* Al0.508Ir0.492 (No. 225), random alloy: r²SCAN cell volume per atom 14.4 Å^3/atom
* NiPtAl4 (P4/mmm), 1 + 1 superlattice: MACE-MPA-0 (machine-learned potential) cell volume per atom 16.4 Å^3/atom
* Cs3Sn2Br7 (I4/mmm): r2SCAN+rVV10 cell volume per atom 40.5 Å^3/atom
* Pr6Mg23C (No. 225): r²SCAN cell volume per atom 25.1 Å^3/atom [observed: volume 25.36 Å³/atom (298 K, diffraction)]
* Co4PtCu (No. 174): PBEsol cell volume per atom 11.4 Å^3/atom
* Mg2ZrCu (No. 139): r²SCAN cell volume per atom 19.1 Å^3/atom
* CaZn2(AsO4)2·4H2O (No. 7): r²SCAN cell volume per atom 10.8 Å^3/atom [observed: volume 10.87 Å³/atom (diffraction)]
* Pr2ScRhO6 (No. 14): r²SCAN cell volume per atom 12.7 Å^3/atom